{"formula": "Y₂NiRhO₆", "sg": "P2₁/c", "xc": "r2SCAN+U", "field gradient Vzz (Y) [×10²¹ V/m²]": -7.25, "field gradient's asymmetry (Y)": 0.43, "field gradient Vzz (Ni) [×10²¹ V/m²]": 1.95, "field gradient's asymmetry (Ni)": 0.38, "quadrupole coupling size (Ni) [MHz]": 7.64, "highest NQR line (Ni) [MHz]": 3.91}
{"formula": "LiTlPbI₄", "sg": "P2₁/m", "xc": "r2SCAN+rVV10", "field gradient Vzz (Pb) [×10²¹ V/m²]": 19.2, "field gradient's asymmetry (Pb)": 0.34}
{"formula": "NaNi₃O₆", "sg": "C2/m", "xc": "r2SCAN+U", "field gradient Vzz (Na) [×10²¹ V/m²]": -1.30, "field gradient's asymmetry (Na)": 0.06, "quadrupole coupling size (Na) [MHz]": 3.28, "highest NQR line (Na) [MHz]": 1.64}
{"formula": "La₄As₂O₃S₆", "sg": "Iba2", "xc": "DFT-r2SCAN", "field gradient Vzz (As) [×10²¹ V/m²]": -18.5, "field gradient's asymmetry (As)": 0.36, "quadrupole coupling size (As) [MHz]": 139, "highest NQR line (As) [MHz]": 71.1}
{"formula": "C₁₀H₈CdN₂O₂S₂", "sg": "P2₁/c", "xc": "r2SCAN+rVV10", "field gradient Vzz (N) [×10²¹ V/m²]": 4.56, "field gradient's asymmetry (N)": 0.62, "quadrupole coupling size (N) [MHz]": 2.25, "highest NQR line (N) [MHz]": 2.04, "field gradient Vzz (Cd) [×10²¹ V/m²]": -11.2, "field gradient's asymmetry (Cd)": 0.22}
{"formula": "Au₆AlBi", "sg": "P4/mmm", "xc": "DFT-r2SCAN", "field gradient Vzz (Al) [×10²¹ V/m²]": -1.92, "field gradient's asymmetry (Al)": 0.00, "quadrupole coupling size (Al) [MHz]": 6.82, "highest NQR line (Al) [MHz]": 2.05, "field gradient Vzz (Bi) [×10²¹ V/m²]": -22.3, "field gradient's asymmetry (Bi)": 0.00}
{"formula": "TlYMgBr₆", "sg": "P3̄1c", "xc": "r2SCAN+rVV10", "field gradient Vzz (Tl) [×10²¹ V/m²]": -1.73, "field gradient's asymmetry (Tl)": 0.00, "field gradient Vzz (Y) [×10²¹ V/m²]": 0.49, "field gradient's asymmetry (Y)": 0.00, "field gradient Vzz (Mg) [×10²¹ V/m²]": -0.122, "field gradient's asymmetry (Mg)": 0.00}
{"formula": "dysprosium cobaltite", "sg": "Pnma", "xc": "r2SCAN+U", "field gradient Vzz (Co) [×10²¹ V/m²]": -1.49, "field gradient's asymmetry (Co)": 0.96, "quadrupole coupling size (Co) [MHz]": 15.1, "highest NQR line (Co) [MHz]": 2.92}
{"formula": "Sr₂Mg₁₅Ag₂", "sg": "R3̄m", "xc": "DFT-r2SCAN", "field gradient Vzz (Sr) [×10²¹ V/m²]": 0.40, "field gradient's asymmetry (Sr)": 0.00, "quadrupole coupling size (Sr) [MHz]": 2.96, "highest NQR line (Sr) [MHz]": 0.493, "field gradient Vzz (Ag) [×10²¹ V/m²]": 1.28, "field gradient's asymmetry (Ag)": 0.00}
{"formula": "Ti₂IrPd₂PtAl₂", "sg": "P4̄m2", "xc": "DFT-r2SCAN", "field gradient Vzz (Ti) [×10²¹ V/m²]": 0.80, "field gradient's asymmetry (Ti)": 0.71, "quadrupole coupling size (Ti) [MHz]": 4.80, "highest NQR line (Ti) [MHz]": 0.973, "field gradient Vzz (Al) [×10²¹ V/m²]": 0.38, "field gradient's asymmetry (Al)": 0.50}
{"formula": "Mg4Ir7Si6", "sg": "Im-3m", "xc": "DFT-r2SCAN", "field gradient Vzz (Mg) [×10²¹ V/m²]": 3.00, "field gradient's asymmetry (Mg)": 0.00, "quadrupole coupling size (Mg) [MHz]": 14.5, "highest NQR line (Mg) [MHz]": 4.34, "field gradient Vzz (Si) [×10²¹ V/m²]": -1.43, "field gradient's asymmetry (Si)": 0.00}
{"formula": "CaPtO₃", "sg": "Cmcm", "xc": "DFT-r2SCAN", "field gradient Vzz (Ca) [×10²¹ V/m²]": 1.25, "field gradient's asymmetry (Ca)": 0.78, "quadrupole coupling size (Ca) [MHz]": 1.23, "highest NQR line (Ca) [MHz]": 0.247}
{"formula": "AlSCl", "sg": "C2/m", "xc": "r2SCAN+rVV10", "field gradient Vzz (Al) [×10²¹ V/m²]": -1.76, "field gradient's asymmetry (Al)": 0.83, "quadrupole coupling size (Al) [MHz]": 6.25, "highest NQR line (Al) [MHz]": 1.70, "field gradient Vzz (S) [×10²¹ V/m²]": -3.46, "field gradient's asymmetry (S)": 0.91}
{"formula": "La4CoAl", "sg": "F-43m", "xc": "DFT-r2SCAN", "field gradient Vzz (Co) [×10²¹ V/m²]": 4.22, "field gradient's asymmetry (Co)": 0.00, "quadrupole coupling size (Co) [MHz]": 42.8, "highest NQR line (Co) [MHz]": 9.18, "field gradient Vzz (Al) [×10²¹ V/m²]": 0.24, "field gradient's asymmetry (Al)": 0.00}
{"formula": "Zr₆GaC₄", "sg": "Cmcm", "xc": "DFT-r2SCAN", "field gradient Vzz (Ga) [×10²¹ V/m²]": 4.01, "field gradient's asymmetry (Ga)": 0.13, "quadrupole coupling size (Ga) [MHz]": 16.6, "highest NQR line (Ga) [MHz]": 8.32}
{"formula": "TlAs₂O₆", "sg": "P3̄1m", "xc": "DFT-r2SCAN", "field gradient Vzz (As) [×10²¹ V/m²]": 2.97, "field gradient's asymmetry (As)": 0.00, "quadrupole coupling size (As) [MHz]": 22.3, "highest NQR line (As) [MHz]": 11.2}
{"formula": "NiTeS", "sg": "Pmn2₁", "xc": "DFT-r2SCAN", "field gradient Vzz (S) [×10²¹ V/m²]": 14.3, "field gradient's asymmetry (S)": 0.13, "quadrupole coupling size (S) [MHz]": 24.1, "highest NQR line (S) [MHz]": 12.1}
{"formula": "La4Co", "sg": "I41/amd", "xc": "DFT-r2SCAN", "field gradient Vzz (La) [×10²¹ V/m²]": 10.4, "field gradient's asymmetry (La)": 0.29, "quadrupole coupling size (La) [MHz]": 51.9, "highest NQR line (La) [MHz]": 11.0, "field gradient Vzz (Co) [×10²¹ V/m²]": -11.6, "field gradient's asymmetry (Co)": 0.00}
{"formula": "Li₄RuSbO₆", "sg": "C2", "xc": "DFT-r2SCAN", "field gradient Vzz (Ru) [×10²¹ V/m²]": -18.4, "field gradient's asymmetry (Ru)": 0.08, "quadrupole coupling size (Ru) [MHz]": 205, "highest NQR line (Ru) [MHz]": 61.4, "field gradient Vzz (Sb) [×10²¹ V/m²]": 2.70, "field gradient's asymmetry (Sb)": 0.53}
{"formula": "TiO2", "sg": "Pnma", "xc": "DFT-r2SCAN", "field gradient Vzz (Ti) [×10²¹ V/m²]": 2.06, "field gradient's asymmetry (Ti)": 0.10, "quadrupole coupling size (Ti) [MHz]": 12.3, "highest NQR line (Ti) [MHz]": 2.63, "experiment": "TiO2 (I41/amd): quadrupole coupling = 4.79 MHz (for Ti, for ⁴⁹Ti, at room temperature, by nuclear magnetic resonance, on a powder); TiO2 (P42/mnm): field gradient asymmetry = 0.19 (for Ti, at room temperature, by nuclear magnetic resonance, on a powder)"}
{"formula": "MgAg₂Ga", "sg": "P4/mmm", "xc": "DFT-r2SCAN", "field gradient Vzz (Ga) [×10²¹ V/m²]": -3.81, "field gradient's asymmetry (Ga)": 0.00, "quadrupole coupling size (Ga) [MHz]": 15.7, "highest NQR line (Ga) [MHz]": 7.87}
{"formula": "C₁₄H₁₅NOS", "sg": "Pc", "xc": "r2SCAN+rVV10", "field gradient Vzz (O) [×10²¹ V/m²]": 14.9, "field gradient's asymmetry (O)": 0.62, "quadrupole coupling size (O) [MHz]": 9.20, "highest NQR line (O) [MHz]": 2.59, "field gradient Vzz (N) [×10²¹ V/m²]": -7.56, "field gradient's asymmetry (N)": 0.31}
{"formula": "Rb₃TlAu₆Se₅", "sg": "P31m", "xc": "r2SCAN+rVV10", "field gradient Vzz (Rb) [×10²¹ V/m²]": 2.48, "field gradient's asymmetry (Rb)": 0.70, "quadrupole coupling size (Rb) [MHz]": 8.00, "highest NQR line (Rb) [MHz]": 4.31, "field gradient Vzz (Tl) [×10²¹ V/m²]": -10.1, "field gradient's asymmetry (Tl)": 0.00}
{"formula": "Ag(HF₂)₂", "sg": "Fddd", "xc": "r2SCAN+rVV10", "field gradient Vzz (F) [×10²¹ V/m²]": 14.6, "field gradient's asymmetry (F)": 0.55}